## CaPd4SnP2 (P4/mmm, tetragonal)
r2SCAN results
mean net atomic charge of Ca from Bader analysis: 1.44 e
mean net atomic charge of Pd from Bader analysis: -0.35 e
mean net atomic charge of Sn from Bader analysis: 0.67 e
mean net atomic charge of P from Bader analysis: -0.36 e

## La3FeO6 (Cmc21, orthorhombic), at 600 K
r2SCAN+U results
3rd-order/2nd-order force ratio in percent for thermal displacements with classical statistics: 24
percentage contribution of four-phonon processes to the scattering of heat-carrying phonons: 12
percentage contribution of tunneling to thermal conductivity: 30

## La5Se5S2 (C2/m, monoclinic)
PBEsol results
bulk modulus K: 65 GPa

## I-42d ZnSnP2(100) on I-42d MgGeP2(001)
HSE06 results
remark: not checked against measurements
valence-band offset (ZnSnP2 minus MgGeP2): 0.32 eV
conduction-band offset (ZnSnP2 minus MgGeP2): -0.04 eV

## SrSiN2 (I-42d, tetragonal), on the lattice of SrGeN2
PET-OMat-S+D3(BJ) (machine-learned potential) results
lowest q = 0 optical phonon frequency ν_opt (minus sign if imaginary): 113.0 1/cm

## YFe2B2 (I4/mmm, tetragonal)
r2SCAN results
absolute value of the nuclear quadrupole coupling constant of boron: 0.814 MHz
highest nuclear quadrupole resonance frequency of boron: 0.407 MHz

## CdZn3Se4 (P-43m)
r2SCAN results
temperature coefficient of the conduction band edge at 300 K (fixed lattice): -0.14 meV/K
ZPR_c at fixed lattice constants: -22 meV
electron–phonon renormalisation of the conduction band minimum at 300 K with fixed lattice parameters: -54 meV

## WSb3(PO4)6 (R3, rhombohedral)
r2SCAN+U results
bulk modulus K: 58 GPa

## cubic HfO2(110)/β-TeO3(01-12) junction
r2SCAN+rVV10 results
work of separation: 1.23 J/m²
smallest cross-interface atomic separation: 2.05 Å
interfacial dipole energy: -2.41 eV

## Sc3Au2Ga4 (C2/m)
HSE06 results
calculated E_gap: 0.0 eV

## Zn4TeSeCl4 (C2/m, monoclinic)
r2SCAN+D3(BJ) results
remark: doubtful: the cell and its end members may not have kept one structure
ΔH_mix relative to Zn2SeCl2 (P-3m1) and Zn2TeCl2 (P-3m1): 15.59 meV/atom

## Sr2Sc7Hf2In3C3O2 (Pmm2, orthorhombic)
r2SCAN results
G: 51 GPa
elastic modulus (E): 125 GPa

## Ba2SrO3 (Immm), holes
r2SCAN + SOC results
maximum power factor divided by relaxation time at 300 K: 38 ×10¹⁰ W/(m K² s)
maximum power factor divided by relaxation time at 600 K: 62 ×10¹⁰ W/(m K² s)
maximum power factor divided by relaxation time at 900 K: 82 ×10¹⁰ W/(m K² s)

## CsNpV2O8 (C2/m, monoclinic)
r2SCAN+U results
⟨V_Bader⟩(Cs): 37.5 Å^3
⟨V_Bader⟩(Np): 15.4 Å^3
⟨V_Bader⟩(V): 7.9 Å^3
⟨V_Bader⟩(O): 18.8 Å^3

## cubic scandium sesquioxide, vacant Sc site
PBE0 results
transition level (0/3-) above E_v: 2.15 eV

## C6H8Ag5N3O11S2 (C2/m, monoclinic)
r2SCAN+rVV10 results
electron effective mass along b: 6.8 m_0
m_e* along [101]: 7.1 m_0
electron effective mass m_e* at 25° from c: 12 m_0

## elemental sulfur (P3221, trigonal)
r2SCAN+D3(BJ) results
cell volume per atom: 24 Å^3/atom
experiment: S (Fddd): volume 25.76 Å³/atom (298 K, diffraction)

## Ta4Pd3Au (Pm, monoclinic)
BEEF-vdW results
density of states N(E) averaged over approximately E_F ± 0.2 eV: 0.711 states/eV per atom

## CaMgTi2O6 (R3)
r2SCAN results
powder SHG coefficient: 1.50 pm/V
largest nonlinear optical coefficient d with fundamental and second harmonic polarised in the same direction: 2.79 pm/V
Miller's delta: 0.038 pm/V

## Ba2NbMoO6 (Fm-3m, cubic)
r2SCAN+U results
electron effective mass: 0.69 m_0

## Ru2Zn6Ga (C2/m, monoclinic)
r2SCAN results
remark: metallic, and in good metals electrons carry most of the heat
B/G: 2.75
longitudinal speed of sound: 4.78 km s⁻¹
transverse wave speed c_T: 2.37 km s⁻¹
average elastic wave velocity v_m: 2.66 km s⁻¹
Debye characteristic temperature: 330 K
κ_L,min: 0.92 W/m·K

## Sr3Al2SnSi (Imm2)
r2SCAN results
DOS at E_F with SOC: 0.28 per eV per atom

## rhombohedral Ba3As2O8(0001) on a tetragonal BaZrN2(001) substrate
r2SCAN+rVV10 with HSE06 band edges results
valence-band offset (Ba3As2O8 minus BaZrN2): -3.36 eV
conduction-band offset (Ba3As2O8 minus BaZrN2): 0.926 eV

## Bi3TaO7 (122) surface (P-1, triclinic)
r2SCAN+rVV10 results
surface energy: 0.8 J/m²